Q: What does DFT-r2SCAN give for Zr4CoBi2 (space group I4/mcm)?
A: The modulus of rigidity is 50.7 GPa, the Young's modulus is 127 GPa, the negative ratio of transverse to axial strain is 0.25, the density is 8.64 g/cc, the bulk modulus −V(∂P/∂V) is 84.8 GPa and the universal anisotropy factor AU is 0.08.

Q: What does r2SCAN+U give for the (01-12) surface of NiSnF6 (space group R-3) (terminated by half a layer of F, with 2 F and NiSn beneath)?
A: The specific surface energy is 0.49 J/m².

Q: What does DFT-r2SCAN give for KCr5S8 (space group C2/m) (T = 300 K)?
A: The frequency below which phonons contribute 50% of κL is 105 cm^-1 and the frequency below which phonons contribute 90% of κL is 204 cm^-1.

Q: What does r2SCAN+D3(BJ)-ATM give for beta-gallium oxide?
A: The volume is 10.4 Å³/atom.
In the lab, it shows a volume of 10.44 Å³/atom (273 K, diffraction).